crystal; space group; theory; E_form [eV atom⁻¹]; experiment
Os2VTa3Ge3; Amm2, orthorhombic; r2SCAN; -0.29; -
SmLiS2; P6_3mc, hexagonal; r2SCAN; -2.05; -
BiB3O6; R3, rhombohedral; HSE06; -2.18; -
Zn3Rh2Y; Pma2, orthorhombic; r2SCAN; -0.57; -
MgGeAs2; R-3m, rhombohedral; PBEsol; -0.11; -
Os3W2V3; P-4m2, tetragonal; r2SCAN; -0.17; -
TiPtBa2O6; Fm-3m, cubic; r2SCAN; -2.56; -
Tl4CsI5; C2/m, monoclinic; PBE; -0.85; -
ZrTiHf2N4; I-4m2, tetragonal; r2SCAN; -1.89; -
AgMnTiBr6; P312; r2SCAN+U+rVV10; -1.13; -
NaGe2N3; C2/c, monoclinic; r2SCAN; -0.28; -
Ti3K4O6F4; Fmm2, orthorhombic; r2SCAN+rVV10; -3.10; -
KInS2; C2/c; r2SCAN+rVV10; -1.16; -
CuIr5Ta2; P4/mmm, tetragonal; PBE; -0.56; -
TiBr; P-3m1, trigonal; rev-vdW-DF2; -0.76; -
cubic NaO4Cl; -; PBE; -0.41; NaO4Cl (Cmcm): formation enthalpy -385.7 kJ/mol
TcTaTi2; P4mm, tetragonal; r2SCAN+rVV10; -0.27; -
HgSrO2; R-3m, rhombohedral; r2SCAN+rVV10; -1.88; -
Cu4TiTe4; P-43m; r2SCAN+rVV10; -0.32; -
Au3Pd2Pr; Imm2, orthorhombic; r2SCAN; -0.66; -
skutterudite CoSb3; -; r2SCAN; -0.14; formation enthalpy -16 kcal/mol (single crystal, 298 K)
Al4Os3Ni; Im-3m, cubic; rSCAN; -0.54; -
ordered Ta0.5Nb0.5Si; P-6m2, hexagonal; PBEsol; 0.20; -
Be2Mg3Si5N10; P1, triclinic; r2SCAN; -1.31; -
Al2VTi3C2; P3m1, trigonal; r2SCAN; -0.73; -
BeHI; P2_1/c, monoclinic; r2SCAN+rVV10; -0.37; -
Co2VGa; Fm-3m; r2SCAN; -0.32; formation enthalpy -113.6 kJ/mol (powder, 298 K, high-temperature direct synthesis calorimetry)
Ba3As2O4; R3m, rhombohedral; r2SCAN+rVV10; -2.11; -
AlCu; P6_3/mmc, hexagonal; r2SCAN; 0.18; AlCu (η2, C2/m): formation enthalpy -39.9 kJ/mol
Cr4Na3O12; P1, triclinic; r2SCAN+U; -1.93; -
ordered Ga0.875Al0.125; Pm, monoclinic; r2SCAN+rVV10; 0.02; -
Ti2ZnC; R-3m; PBEsol; -0.61; -